First-principles data

| formula | space group | case | theory | remark | result | measured |
|---|---|---|---|---|---|---|
| ZnGa2TeSe3 | P1 | - | r2SCAN+rVV10 | - | C11 66.1 GPa; C12 32.0 GPa; C13 34.9 GPa; C22 65.0 GPa; C23 34.7 GPa; C33 68.4 GPa | - |
| Cd2GeSiN4 | I-4 | - | GAM | - | lowest ω_opt(Γ) (< 0 if imaginary) 117.9 cm^-1; mean electronic dielectric constant ε_∞ 6.060; zero-frequency electronic refractive index (directional average) 2.462; birefringence n_∥ − n_⊥ relative to the optic axis -0.051 | - |
| 3R-CuGaO2 | - | at 5 GPa | PBEsol+D3 | - | computed minimum direct band gap 1.767 eV | CuGaO2 (Pna21) at ambient pressure: band gap 1.47 eV (powder, diffuse reflectance absorption edge) |
| GaAl3O6 | R-3 | nitrogen substituting for oxygen (NO), site 18f at 0.01 0.71 0.37 | r2SCAN with HSE06 band edges | further charges may be stable | number of unpaired electrons (q = +3) 0.00; number of unpaired electrons (q = +2) 1; number of unpaired electrons (q = 0) 1; number of unpaired electrons (q = -1) 0.00 | - |
| Ba6IrS2Br3 | C2/m | - | r2SCAN+rVV10 | - | atomic volume 35.1 Å³ per atom | - |
| Pt5GeSi3 | Amm2 | - | HSE06 | doubtful: it includes the strain energy of another functional's geometry | ΔE_f -0.42 eV per atom | - |
| CuMnCr4Se8 | F-43m | - | r²SCAN | - | magnetic moment 1.14 μ_B/atom | - |
| SrZnGe | P63/mmc | - | r²SCAN | - | average Bader charge of Sr 1.40 e; average Bader charge of Zn -0.13 e; average Bader charge of Ge -1.27 e | - |
| RbKSiTe2S | C2/m | - | r2SCAN+rVV10 | - | unsigned quadrupole coupling constant (QCC) of K 1.51 MHz; position of the highest-frequency peak in the potassium NQR spectrum 0.851 MHz; zz component of the Si electric-field-gradient tensor in its principal axis system -2.40 ×10²¹ V/m²; η of the EFG at Si 0.84; zz component of the S electric-field-gradient tensor in its principal axis system -13.1 ×10²¹ V/m²; η of the EFG at S 0.45 | - |
| NaMgAl(SO4)3 | R3c | - | r²SCAN | - | atomic volume 12.2 Å³ per atom | - |
| Au7CuIn2Sb2 | C2/m | neutral gold-on-indium antisite (AuIn), 24-atom cell, from the pure elements | PBEsol | - | defect formation energy 1.07 eV | - |
| YSc2Zn2 | P4/mbm | - | r²SCAN | - | per-atom electron population of the occupied Y(4d) states 2.4; barycentre of the filled part of the Y 4d band referenced to the Fermi energy -1.18 eV; per-atom electron population of the occupied Sc(3d) states 2.0; barycentre of the filled part of the Sc 3d band referenced to the Fermi energy -1.16 eV; per-atom electron population of the occupied Zn(3d) states 9.9; barycentre of the filled part of the Zn 3d band referenced to the Fermi energy -7.16 eV | - |
| Ag2CoBr4 | I-42m | - | r2SCAN+U+rVV10 shifted to the HSE06 gap | - | absorption threshold for vertical transitions at α = 1 μm⁻¹ 3.44 eV; computed absorption onset energy minus bandgap 0.27 eV; absorption threshold for vertical transitions at α = 10 μm⁻¹ 3.76 eV; direct optical absorption coefficient α at λ = 589 nm 0.00 per μm; theoretical maximum power conversion efficiency of a 0.5 μm thick solar cell from direct absorption 1.5 % | - |
| MgSn2O5 | Cmcm | Al on Sn's site | r2SCAN with HSE06 band edges | - | donor level (+/0) below E_c 2.88 eV; acceptor level (0/-) above E_v 1.43 eV; acceptor level (0/-) below E_c 2.17 eV | - |
| NaSr3IrO6 | R-3c | - | r2SCAN shifted to the HSE06 gap | - | long-wavelength index of refraction 2.42; electronic part of the relative permittivity (ε_el) 5.84; n at 589 nm 1.52; zero-frequency electronic birefringence Δn(0) 0.184; birefringence at 589 nm 1.056; absorption threshold for vertical transitions at α = 1 μm⁻¹ 1.41 eV | - |
| Hf2GeAs | R-3m | - | r²SCAN | - | per-atom electron population of the occupied As(4s) states 1.5; barycentre of the filled part of the As 4s band referenced to the Fermi energy -12.24 eV; per-atom electron population of the occupied As(4p) states 3.8; barycentre of the filled part of the As 4p band referenced to the Fermi energy -4.22 eV | - |
| YMgScS4 | Imma | - | HSE06 | - | electronic part of the relative permittivity (ε_el) 5.05; n 2.25; refractive index anisotropy (Δn) 0.038; optical reflectivity at photon energies below E_g 0.147; α_e 22.2 Å³ per formula unit | - |
| P3221 SiO2(01-11) on R-3c AlF3(10-14) | - | - | r2SCAN+rVV10 with HSE06 band edges | - | valence band offset E_v(SiO2) − E_v(AlF3) 3.12 eV; conduction band offset E_c(SiO2) − E_c(AlF3) 0.241 eV | - |
| As2O3 | P31c | at 10 GPa | r²SCAN | without LO-TO splitting | maximum zone-center phonon frequency (no LO-TO splitting) 763 cm^-1 | As2O3 (P21/c) at ambient pressure: highest zone-centre phonon 814 cm⁻¹ (Raman) |
| Cd3ZnO4 | Pmn21 | - | HSE06 + spin-orbit coupling | - | intrinsic Seebeck coefficient at 900 K -579 μV/K | - |
| BaCu2Si2O7 | Pnma | at 300 K | r²SCAN | - | third-order force as a percentage of the second-order force for classical thermal displacements 15; Γ_4ph as a percentage of Γ_total for heat-carrying phonons 10; coherence contribution to lattice thermal conductivity in percent 14 | - |
| NaBa4CuO4(CO3)2 | I-42m | - | HSE06 | - | computed E_g^dir 3.54 eV; computed band gap with SOC 2.80 eV | - |
| CuAlTeSe | Cc | interstitial H | r2SCAN with HSE06 band edges | further charges may be stable | transition level (+/-) above E_v 0.71 eV; transition level (+/-) below E_c 1.45 eV | - |
| CdTe | F-43m | Al migration by the interstitial mechanism, zinc-blende, charge +1 | r²SCAN | - | migration barrier in all three dimensions 0.58 eV | - |